crystal  symmetry  system  method  result  experiment
BaIn$_{2}$Te$_{4}$  I4/m  -  r2SCAN+SOC  spin splitting of the valence band 0.00 meV; valence-band spin-splitting strength α$_{v}$ 0.00 eV Å; conduction-electron spin splitting 0.00 meV; spin-splitting coefficient α for conduction electrons 0.00 eV Å  -
Fe4Rh3Ir  Pmmm  -  r²SCAN  Bader partial charge averaged over Fe sites 0.71 e; Bader partial charge averaged over Rh sites -0.63 e; Bader partial charge averaged over Ir sites -0.97 e  -
Mg2CrTiN4  P2/m  -  r2SCAN+SOC  magnetic anisotropy constant K 0.24 MJ/m³; magnetocrystalline energy 0.11 meV per magnetic atom; μ₀H_a 2.0 T; hardness parameter κ 1.79; upper bound on (BH)_max 19 kJ/m³; magnetization due to electron spin 0.31 T  -
SrZnO2  Pnma  at 8 GPa  r²SCAN  calculated E$_{gap}$ 2.96 eV  SrZnO2 (Pnma): band gap 3.95 eV (nanostructure, optical absorption edge)